Cs3NaNp3S8 (space group R-3m) / r2SCAN+rVV10 / electron mass (in the ab plane) 5.7 m_e
NbGa3–BAs (001) interface / r2SCAN with HSE06 band edges (remark: this method failed its lab check) / electron barrier 1.19 eV / hole barrier 0.57 eV
C35H33NO4S (space group P1) / r2SCAN+rVV10 / energy above hull 189 meV/atom / cohesive energy 5.05 eV/atom / density 1.35 g/cm³
Mg2MoO4(SeO3) (space group P21), at 300 K / r2SCAN meta-GGA / lattice thermal conductivity within one 100 nm grain (a) 1.8 W/(m K) / lattice thermal conductivity within one 100 nm grain (b) 1.5 W/(m K) / lattice thermal conductivity within one 100 nm grain (c) 1.6 W/(m K)
molybdenum hemicarbide (space group P-31m), (10-10) surface, terminated by a half-occupied layer of Mo2C over Mo2C / r2SCAN meta-GGA / work function 3.91 eV; vs expt.: Mo2C (phase not stated): work function 4.74 eV
Fe3B2 (space group Immm) / r2SCAN meta-GGA / elastic constant (C44) 60.6 GPa / elastic constant (C55) 203 GPa / elastic constant (C66) 190 GPa
Ba8As3PCl4 (space group R-3m) / r2SCAN+rVV10 / field gradient Vzz (As) 3.52 ×10²¹ V/m² / field gradient's asymmetry (As) 0.08 / quadrupole coupling size (As) 26.5 MHz / highest NQR line (As) 13.2 MHz / field gradient Vzz (P) 1.43 ×10²¹ V/m² / field gradient's asymmetry (P) 0.00
caesium selenite (space group P-3m1) / r2SCAN meta-GGA / energy above hull 0.0 meV/atom / cohesive energy 3.65 eV/atom / density 4.33 g/cm³
MoN (10-10) on top of V2Se9 (110) / r2SCAN+rVV10 / shortest distance across 1.98 Å / interface dipole -0.28 eV
MnInTiSe3 (space group P21/m) / r2SCAN meta-GGA / nearest neighbours (Mn–Se) 2.46 Å / nearest neighbours (Ti–Se) 2.61 Å / nearest neighbours (In–Se) 3.13 Å
Ru2Si (space group I4/mmm), keeping the Pt2Si lattice / rev-vdW-DF2 / density of states within about 0.2 eV of the Fermi level 1.274 states/eV per atom / mean Fermi velocity 4.469 10⁵ m/s
wurtzite InAs (space group P63mc), +3% uniaxial strain along [0001], other dimensions held / r2SCAN meta-GGA / energy relative to the unstrained cell 8.497 meV/atom / uniaxial stress, positive in tension 3.145 GPa
Sr2H3B5O11 (space group C2) / r2SCAN meta-GGA / volume 9.9 Å³/atom; vs expt.: volume 9.86 Å³/atom (296 K, diffraction)
BaSn2S5 (space group Pccn), p-type carriers / r2SCAN + SOC / highest power factor over relaxation time (300 K) 12 ×10¹⁰ W/(m K² s) / highest power factor over relaxation time (600 K) 16 ×10¹⁰ W/(m K² s) / highest power factor over relaxation time (900 K) 17 ×10¹⁰ W/(m K² s)
Fr2PdSe2 (space group Immm) / r2SCAN+rVV10 shifted to the HSE06 gap / refractive index at long wavelengths 2.45 / electronic permittivity 5.99 / refractive index at 589 nm 2.75 / birefringence at long wavelengths 0.622 / birefringence at 589 nm 1.000 / onset of direct absorption at 1 per μm 2.50 eV
iron(III) titanate (space group P-1) / r2SCAN+U, with HSE06's ε∞ / static dielectric constant 37.3
TiNi6Zn (space group P-6m2) / SevenNet-l3i5 (machine-learned potential) / formation energy -0.32 eV/atom
Cu2C5NH4SBr (space group Pc) / r2SCAN meta-GGA (remark: signs depend on the cell's orientation) / piezoelectric strain coefficient (d11) 3.1 pC/N / piezoelectric strain coefficient (d12) -1.8 pC/N / piezoelectric strain coefficient (d13) -0.9 pC/N / piezoelectric strain coefficient (d15) -0.4 pC/N / piezoelectric strain coefficient (d24) 0.8 pC/N / piezoelectric strain coefficient (d26) 1.4 pC/N
Sc3(SeO3)4F (space group P63) / r2SCAN meta-GGA / electrons per atom (filled shells, Sc 3d) 1.1 / band centre from the valence band top (filled shells, Sc 3d) -2.98 eV / electrons per atom (filled shells, Se 4p) 2.1 / band centre from the valence band top (filled shells, Se 4p) -4.45 eV / electrons per atom (filled shells, O 2p) 4.9 / band centre from the valence band top (filled shells, O 2p) -2.35 eV
fluorite calcium difluoride / DFT (PBEsol) / longitudinal speed of sound in a polycrystal 6.657 km/s / transverse speed of sound in a polycrystal 3.603 km/s / elastic Debye temperature 505.0 K; vs expt.: longitudinal speed of sound 6.674 km/s (fluorite, 295.5 K, Hill average of single-crystal constants, pulse ultrasonic), transverse speed of sound 3.64 km/s (isotropic average), Debye temperature 513.6 K (from elastic constants, ultrasonic elastic constants at low temperature)
Cs3Y3PuO8 (space group R-3m) / HSE06 hybrid DFT / computed band gap 3.19 eV
Y2PtCu (space group P21/m) / r2SCAN meta-GGA / unscreened plasma energy of free electrons 3.84 eV / least unscreened plasma energy over polarisations 2.91 eV / lowest plasmon 12.46 eV / plasmonic quality −ε1/ε2 at 633 nm 0.53 / sunlight absorbed by an opaque piece 40 % / daylight through a 10 nm film 40 %
Li3Ni2F7 (space group Cmc21) / r2SCAN+U / hole mass (along c) 3.4 m_e / hole mass (along b) 3.6 m_e
L12 NbRu3 (space group Pm-3m) / DFT-LDA / density of states within about 0.2 eV of the Fermi level 1.120 states/eV per atom / mean Fermi velocity 4.880 10⁵ m/s